1. cubic lanthanum iron oxide La₂Fe₂O₇ [Fd3̄m]: r2SCAN formation enthalpy -2.46 eV atom⁻¹
2. monoclinic potassium yttrium uranium telluride K₃YU₂Te₆ [C2/m]: r2SCAN+rVV10 spontaneous magnetization 0.16 T
3. tetragonal yttrium zirconium phosphide YZrP [I4/mmm]: r2SCAN CIELAB lightness 74, a* value 0.00, CIE b* 4, chroma C* 4
4. tetragonal FePt₄Zn intermetallic [P4/mmm], (110)-oriented surface, thickness t = 7.7 Å: SevenNet-l3i5 (machine-learned potential) surface energy 1.51 J m-2
5. trigonal hafnium zirconium sulfide HfZrS [P3m1]: r2SCAN (remark: metallic, and in good metals electrons carry most of the heat) ratio of bulk modulus to shear modulus 2.20, longitudinal sound velocity 5.04 km s⁻¹, transverse sound velocity 2.68 km s⁻¹, average elastic wave velocity vm 2.99 km s⁻¹, Debye temperature 329 K, glass limit of κ_lat 0.79 W/(m K)
6. monoclinic Sc₄Mg₃Ag₂ intermetallic [C2/m]: r2SCAN ρλ along the worst axis 39.7 ×10⁻¹⁶ Ω m²
7. SiMgOxNy glass (Si:Mg = 62:38, O:N = 45:55): r2SCAN+rVV10 (remark: a learned potential made the glass; this method failed its lab check; its conductivities tend to be low) AF thermal conductivity at 600 K 1.51 W/(m K)
8. monoclinic Sr₂B₂O₅ [P2₁/c]: r2SCAN shifted to the HSE06 gap long-wavelength refractive index 1.64, high-frequency dielectric constant ε∞ 2.68, refractive index at a wavelength of 589 nm 1.65, double refraction at long wavelengths 0.070, birefringence at a wavelength of 589 nm 0.073, reciprocal dispersive power 65
9. hexagonal beryllium telluride BeTe [P6₃mc]: r2SCAN+rVV10 density 5.07 g/cc, energy above the lowest-energy combination of other phases -460 meV/atom, cohesive energy 3.65 eV atom⁻¹; vs experiment: BeTe (F-43m): cohesive energy = 661 kJ/mol, or 3.43 eV per atom (heats of formation); BeTe (zincblende, F-43m): density = 5.09 g/cm³ (calculated density)
10. monoclinic Ti₄Au₃Zn₂ intermetallic [C2/m]: r2SCAN distance between the nearest titanium and zinc atoms 2.74 Å, distance between the nearest gold and zinc atoms 2.78 Å
11. tetragonal Ru₄CuAl₅ intermetallic [P4/m]: vdW-DF2 N(E) within ~0.2 eV of EF 0.273 states/eV per atom
12. clinopyroxene CaZnGe₂O₆ [C2/c], mobile electrons: r2SCAN + SOC peak thermoelectric power factor per relaxation time at 300 K 2.5 ×10¹⁰ W/(m K² s), peak thermoelectric power factor per relaxation time at 600 K 6.8 ×10¹⁰ W/(m K² s), peak thermoelectric power factor per relaxation time at 900 K 12 ×10¹⁰ W/(m K² s)
13. tetragonal Cs₂OsBr₂Cl₄ [I4/mmm]: r2SCAN+rVV10 absolute local spin moment on Os including SOC 1.11 μ_B
14. monoclinic uranium molybdenum silicide U₂Mo₃Si₄ [P2₁/c], (100)-oriented surface, terminated by Si over U: r2SCAN local magnetic moment of the topmost U atoms 2.30 μ_B, local magnetic moment of the topmost Mo atoms 0.08 μ_B
15. Sb₅₉Se₄₁ glass: r2SCAN+rVV10 (remark: a learned potential made the glass; this method failed its lab check; its conductivities tend to be low) AF thermal conductivity at 100 K 0.148 W/(m K), AF thermal conductivity at 150 K 0.155 W/(m K), AF thermal conductivity at 200 K 0.158 W/(m K), AF thermal conductivity at 250 K 0.159 W/(m K), AF thermal conductivity at 400 K 0.161 W/(m K), AF thermal conductivity at 500 K 0.161 W/(m K)
16. monoclinic Ni₃Pt₂Zn₄ intermetallic [C2/m]: r2SCAN N(EF) with SOC 0.48 per eV per atom, atomisation energy per atom including spin-orbit effects 3.65 eV atom⁻¹
17. molybdenite (MoS₂) [P6₃/mmc], V_{Mo}-V_{Mo} complex: HSE06 (remark: v_Mo–v_Mo(-1) can rearrange into a lower defect; v_Mo–v_Mo can rearrange into a lower defect; the host may rearrange around v_Mo–v_Mo(-1)) net spin magnetic moment ms at defect charge -1 1 μ_B
18. Ra4US6 [R-3c]: r2SCAN+rVV10 ΔE_hull 0.0 meV/atom, cohesive energy 5.05 eV atom⁻¹, density 6.35 g/cc, ΔHf (incl. SOC) -2.214 eV atom⁻¹
19. monoclinic CaAl₂SiO₆ [Cc], point defect Ti_{Al}, at (0.3, 0.4, 0.97), Wyckoff 4a: HSE06 trap level Et − Ev (+/0) 4.77 eV, trap depth Ec − Et (+/0) 1.87 eV
20. rhombohedral Na₂RuTeO₆ [R3]: r2SCAN shifted to the HSE06 gap long-wavelength refractive index 2.08, high-frequency dielectric constant ε∞ 4.31, refractive index at a wavelength of 589 nm 2.56, double refraction at long wavelengths 0.290, birefringence at a wavelength of 589 nm 0.879, direct absorption onset at α = 1 μm⁻¹ 2.20 eV
21. monoclinic strontium ruthenium oxide SrRuO₃ [C2/m], 600 K: r2SCAN cutoff frequency for 50% of the phonon heat transport 82 1/cm, cutoff frequency for 90% of the phonon heat transport 259 1/cm
22. SnSiO4 [I-4]: HSE06+BSE Eb^exc of the direct-exciton ground state 1.519 eV, E_opt (first bright exciton) 4.160 eV, refractive index at 589 nm including excitonic effects 1.698
23. triclinic zinc manganese indium bromide ZnMnIn₂Br₆ [P1]: r2SCAN+U+rVV10 mean Mn spin magnetic moment including the spin polarization it induces 5 μ_B
24. Hf2(CN2)N2 [P-3m1], C on N's site: the study of a defect (r2SCAN, along one configuration coordinate) FWHM of the defect emission band at 300 K 0.50 eV, defect Huang-Rhys factor S 7.6
25. tetragonal Ca₃Zn(SeO₃)₄ [I4₁/a]: r2SCAN mh (∥ ab) 3.6 m0, m*h,∥c 15 m0
26. trigonal BaSnPoO₆ [P312]: r2SCAN formation enthalpy -1.72 eV atom⁻¹
27. orthorhombic lead tin oxide Pb₃SnO₅ [Pmc2₁]: r2SCAN formation enthalpy -1.41 eV atom⁻¹
28. Au3Cd2AsO6 [C2/m], on the lattice of Ag3Cd2AsO6: LDA N(E) within ~0.4 eV of EF 0.190 states/eV per atom
29. Ca3SiO [Pnma], electrons: r2SCAN + SOC (remark: The undoped crystal's own electrons and holes change the coefficient by 10 μV/K or more up to 10¹⁸ per cm³ at 600 K and up to 10¹⁹ at 900 K, and the second set's often at heavier doping and lower temperature too. Those values, of which some even have their sign reversed, hang on the gap, and on giving electrons and holes the same relaxation time. r2SCAN usually makes a gap too narrow. HSE06 gives these bands a gap of 0.62 eV) absolute Seebeck coefficient S(T = 600 K) at doping level N = 1e+18 cm⁻³ -184 uV/K, absolute Seebeck coefficient S(T = 600 K) at doping level N = 1e+19 cm⁻³ -258 uV/K, absolute Seebeck coefficient S(T = 600 K) at doping level N = 1e+20 cm⁻³ -112 uV/K
30. tetragonal LiMg₂Ni₄AlO₈ [I4/mmm]: r2SCAN+U formation enthalpy -2.15 eV atom⁻¹
31. NaMgInCl6 [P-31c]: r2SCAN+rVV10 shifted to the HSE06 gap index of refraction at 589 nm for light polarized perpendicular to the c-axis 1.77, n (E ∥ c, λ = 589 nm) 1.75
32. tetragonal holmium vanadium oxide HoVO₄ [I4₁/amd]: r2SCAN shear elastic modulus 56.1 GPa, elastic modulus 149 GPa, Poisson ratio (ν) 0.33, density 5.92 g/cc, hydrostatic bulk modulus 146 GPa, elastic anisotropy index Aᵁ 2.3; vs experiment: bulk modulus = 143 GPa (powder, high-pressure X-ray diffraction in argon)